compound; space group; functional; volume [Å³/atom]; measured
Mg₆Pd₅Cu; Immm; DFT (r2SCAN); 15.7; -
Y₂GeSe₄; Fd3̄m; r2SCAN+rVV10; 28.7; -
SrCdS₂O₈; R3̄; DFT (PBEsol); 12.5; -
stibioclaudetite (SbAsO₃); P2₁/c; r2SCAN+D4; 16.1; volume = 16.33 Å³/atom (diffraction)
CsAlThSe4; P21/m; r2SCAN+rVV10; 31.0; -
ScCuP₂Se₆; P3̄1c; r2SCAN+D3(BJ); 23.0; -
RuIr₂Te₆; C2/m; DFT (r2SCAN); 24.0; -
HfTiTe₃; P2₁/m; r2SCAN+rVV10; 26.5; -
Li₄B₃C₉; Amm2; DFT (r2SCAN); 8.0; -
MnIn; P4/mmm; DFT (PBEsol); 16.3; -
NaAgGa2S2Te2; C2; r2SCAN+D3(BJ)-ATM; 25.8; -
SrPbGa4O8; Imm2; DFT (r2SCAN); 14.4; -
IrPTe; P2₁3; r2SCAN+rVV10; 18.4; -
CeUH2I4; P-6m2; r2SCAN+rVV10; 28.7; -
V2CoPd9; P4/mmm; DFT (r2SCAN); 14.5; -
Na₃Sc₃MoO₈; C2/m; r2SCAN+U; 12.4; -
AlTeS₂; R3̄m; DFT (r2SCAN); 21.6; -
α-NaVO3; C2/c; DFT (r2SCAN); 13.8; NaVO3 (Cc): volume = 13.74 Å³/atom (diffraction)
Cs2NaNpF6; Fm-3m; DFT (r2SCAN); 19.6; -
CaRh₂Ge₂; I4/mmm; DFT (r2SCAN); 17.9; -
CuVO₃; R3c; r2SCAN+U; 9.8; -
La4Ir6O19; I23; DFT (r2SCAN); 12.8; -
RaSr₂Bi₂; P3̄m1; r2SCAN+rVV10; 45.7; -
FrRbSnO₃; C2/c; DFT (r2SCAN); 21.3; -